- orthorhombic Rh-Ga compound Rh5Ga3 (space group Cmmm, no. 65): r2SCAN second-order elastic constant C11 248 GPa, second-order elastic constant C12 193 GPa, second-order elastic constant C13 212 GPa, second-order elastic constant C22 311 GPa, second-order elastic constant C23 135 GPa, second-order elastic constant C33 334 GPa
- Ba2Si (space group Pnma): r2SCAN + SOC (remark: The undoped crystal's own electrons and holes change the coefficient by 10 μV/K or more up to 10¹⁸ per cm³ at 300 K, up to 10¹⁹ at 600 K and up to 10²⁰ at 900 K, and the second set's often at heavier doping and lower temperature too. Those values, of which some even have their sign reversed, hang on the gap, and on giving electrons and holes the same relaxation time. r2SCAN usually makes a gap too narrow. HSE06 gives these bands a gap of 0.32 eV) undoped electrical conductivity over relaxation time along the c axis at 300 K 0.023 ×10¹⁸ per Ω m s, undoped electrical conductivity over relaxation time along the c axis at 600 K 0.35 ×10¹⁸ per Ω m s, undoped electrical conductivity over relaxation time along the c axis at 900 K 1.3 ×10¹⁸ per Ω m s
- trigonal indium aluminum antimonide InAl5Sb6 (space group P3m1, no. 156): PET-OMAD-S (machine-learned potential) lowest optical phonon frequency at Γ (imaginary shown as negative) 27.83 cm-1
- LaFeAl9 (space group P63/mmc): r2SCAN plasma energy 3.58 eV, Fermi velocity vF (rms) 4.34 ×10⁵ m/s, interconnect figure of merit ρλ 19.1 ×10⁻¹⁶ Ω m², lowest Drude plasma frequency 3.55 eV, ωp,max 3.66 eV, product of resistivity and electron mean free path along the most favourable axis 18.8 ×10⁻¹⁶ Ω m²
- MgZnMn4S8 (space group C2/m): r2SCAN magnitude of CQ(Zn) 2.88 MHz, highest zero-field quadrupole resonance frequency of the Zn nuclei 0.864 MHz
- triclinic C16H14O2S (space group P-1, no. 2): r2SCAN+rVV10 shifted to the HSE06 gap long-wavelength limit of the optical refractive index n∞ 2.01, high-frequency dielectric constant 4.04, refractive index at 589 nm 2.33, long-wavelength Δn 0.893, birefringence at 589 nm 1.516, photon energy hν at the 1 per micron onset of direct absorption 2.66 eV
- triclinic Ag2Fe(BO3)2 (space group P-1, no. 2): r2SCAN+U second-order elastic constant C45 0.3 GPa, second-order elastic constant C46 -0.6 GPa, second-order elastic constant C56 3.3 GPa
- TaNb2Fe5B2 (space group P4/mbm): r2SCAN magnetization 0.038 T, spin polarization at the Fermi level 6 %
- WRuPd (space group Cmcm): r2SCAN plasma energy 4.32 eV, Fermi velocity vF (rms) 3.75 ×10⁵ m/s, interconnect figure of merit ρλ 10.8 ×10⁻¹⁶ Ω m², lowest Drude plasma frequency 2.87 eV, ωp,max 5.81 eV, product of resistivity and electron mean free path along the most favourable axis 5.91 ×10⁻¹⁶ Ω m²
- monoclinic copper zirconium telluride Cu2ZrTe3 (space group C2/m, no. 12), Mg_Cu, Wyckoff 4i, x = 0.05, y = 0, z = 0.15, growth conditions giving the defect its lowest formation energy: r2SCAN+rVV10 with HSE06 band edges energy of defect formation with the Fermi level at the gap centre 1.03 eV
- hexagonal rhodium monotelluride (space group P63/mmc, no. 194): PBEsol + SOC superconducting pairing gap 0.39 meV, superconducting gap spread 78 %, London penetration depth λL 46 nm, superconducting coherence length 200 nm, renormalized Sommerfeld coefficient γ0(1 + λep) 4.7 mJ/(K² mol of formula units), sum of the spin-up and spin-down DOS at the Fermi energy 0.60 per eV per atom
- monoclinic lanthanum palladium scandium selenide LaPdScSe3 (space group P21/m, no. 11): r2SCAN + SOC (remark: The undoped crystal's own electrons and holes change the coefficient by 10 μV/K or more up to 10²⁰ per cm³ at 300 K, up to 10²⁰ at 600 K and up to 10²⁰ at 900 K, and the second set's often at heavier doping and lower temperature too. Those values, of which some even have their sign reversed, hang on the overlap, and on giving electrons and holes the same relaxation time. r2SCAN can close a real gap. HSE06 gives these bands a gap of 0.21 eV) Seebeck coefficient S of the undoped material at 300 K along the principal axis of lowest conductivity -5 μV/K, Seebeck coefficient S of the undoped material at 600 K along the principal axis of lowest conductivity -31 μV/K, Seebeck coefficient S of the undoped material at 900 K along the principal axis of lowest conductivity -29 μV/K
- orthorhombic LiBaSr2Sc2GaAs2O5 (space group Cmme, no. 67): r2SCAN magnetic moment 0.0 μ_B/atom
- orthorhombic vanadium iron phosphide VFeP (space group Pnma, no. 62): r2SCAN (remark: without LO-TO splitting) top zone-centre optical mode 459 cm-1
- tetragonal barium hafnium oxide Ba4Hf3O10 (space group I4/mmm, no. 139): MACE-MPA-0 (machine-learned potential) (remark: without LO-TO splitting) top zone-centre optical mode 702 cm-1
- hexagonal Sc4SbS3 (space group P63/mmc, no. 194): r2SCAN Sc 3d contribution to N(EF) in states per eV per Sc atom 0.94, Sb 5s contribution to N(EF) in states per eV per Sb atom 0.006, Sb 5p contribution to N(EF) in states per eV per Sb atom 0.14, S 3p contribution to N(EF) in states per eV per S atom 0.067
- Hf2ZrN (space group C2/c): r2SCAN mass density 10.88 g/cc, energy above the convex hull of competing phases 23 meV per atom, cohesive energy (E_coh) 6.83 eV/atom, density of states at the Fermi energy 0.67 per eV per atom
- SrTi0.5Ge0.5O3/LaGa0.75Sc0.25O3 heterojunction, pseudomorphic on SrTi0.5Ge0.5O3(001): a dielectric-dependent hybrid + SOC valence band discontinuity ΔEv (positive if higher in SrTi0.5Ge0.5O3) 0.081 eV, calculated band gap of SrTi0.5Ge0.5O3 4.756 eV, calculated band gap of LaGa0.75Sc0.25O3 6.655 eV
- monoclinic cobalt rhodium indium arsenide Co23Rh24InAs24 (space group Pm, no. 6): r2SCAN mass density 10.08 g/cc, energy above the convex hull of competing phases 151 meV per atom, cohesive energy (E_coh) 4.53 eV/atom, density of states at the Fermi energy 0.51 per eV per atom
- orthorhombic PuGeON (space group Pmmn, no. 59): r2SCAN magnetic moment at the Pu site 4.16 μB, magnetic moment at the O site -0.08 μB, magnetic moment at the N site -0.04 μB
- tetragonal Mg-Mn compound Mg8Mn (space group I4/mmm, no. 139): r2SCAN plasma energy 6.28 eV, Fermi velocity vF (rms) 8.28 ×10⁵ m/s, interconnect figure of merit ρλ 11.1 ×10⁻¹⁶ Ω m², lowest Drude plasma frequency 6.05 eV, ωp,max 6.73 eV, product of resistivity and electron mean free path along the most favourable axis 9.55 ×10⁻¹⁶ Ω m²
- rhombohedral rhodium gold germanide Rh2AuGe4 (space group R-3m, no. 166): r2SCAN ε″ (interband, 0.5 eV) 66, ε″ (interband, 0.75 eV) 43, ε″ (interband, 1 eV) 29, ε″ (interband, 1.25 eV) 28, ε″ (interband, 1.5 eV) 21, ε″ (interband, 2 eV) 15
- CoIr (space group P-6m2): r2SCAN bulk modulus B 287 GPa
- tetragonal Ir-Pt compound Ir2Pt(100) surface (space group I4/mmm, no. 139), 9.6 Å thick layer: PBEsol surface energy 3.0 J m-2
- triclinic strontium molybdenum oxide Sr2MoO5 (space group P1, no. 1), conduction electrons: r2SCAN + SOC thermopower at 300 K for a doping level of 1e+18 cm⁻³ -712 μV/K, thermopower at 300 K for a doping level of 1e+19 cm⁻³ -513 μV/K, thermopower at 300 K for a doping level of 1e+20 cm⁻³ -316 μV/K, thermopower at 300 K for a doping level of 1e+21 cm⁻³ -130 μV/K
- I4/mmm K2MgH4(001)/Pnnm Bi2O2S(011) interface: r2SCAN+rVV10 with HSE06 band edges valence band discontinuity ΔEv (positive if higher in K2MgH4) -0.213 eV, conduction band discontinuity ΔEc (positive if higher in K2MgH4) 3.05 eV
- tetragonal LaCu2ScO2Se2 (space group P4mm, no. 99): r2SCAN (remark: signs depend on the cell's orientation) ionic contribution to the electro-optic coefficient r51 8.38 pm/V, ionic contribution to the electro-optic coefficient r13 0.23 pm/V, ionic contribution to the electro-optic coefficient r33 1.04 pm/V
- orthorhombic Y-Co compound YCo3 (space group Cmcm, no. 63): r2SCAN maximum local magnetic moment 1.87 μB, magnetization 0.83 T, magnitude of the spin polarization at the Fermi level 36 %; vs experiment: YCo3 (R-3m): ordered moment 0.8 μB (single crystal, for Co, polarised neutron diffraction); YCo3 (phase not stated): saturation moment per atom 0.38 μB (4.2 K, crystalline compound)
- monoclinic ordered PdSn0.5Si0.5 (space group P21/m, no. 11): r2SCAN (remark: metallic, and in good metals electrons carry most of the heat) bulk-to-shear modulus ratio 2.91, speed of longitudinal sound waves 4.53 km s⁻¹, S-wave velocity VS 2.20 km s⁻¹, mean acoustic wave velocity 2.47 km s⁻¹, Debye temperature 284 K, minimum lattice thermal conductivity 0.74 W/mK
- KLaNiN2 (space group R-3m): r2SCAN heat of formation -0.4 eV/atom
- cubic potassium calcium tantalum oxide KCaTa2O6 (space group Fm-3m, no. 225), using the KBaTa2O6 cell parameters: PBEsol average DOS within approximately ±0.2 eV of the Fermi level 0.168 states/eV per atom, Voigt–Reuss–Hill shear modulus 96.62 GPa, Hill Young's modulus EH 244.9 GPa, elastic stiffness coefficient c11 378.5 GPa, elastic stiffness coefficient c12 74.18 GPa, elastic stiffness coefficient c44 70.69 GPa
- rhombohedral gold chromium sulfide AuCrS2 (space group R3m, no. 160): r2SCAN V/N 18 Å³/atom; vs experiment: volume 18.78 Å³/atom (diffraction)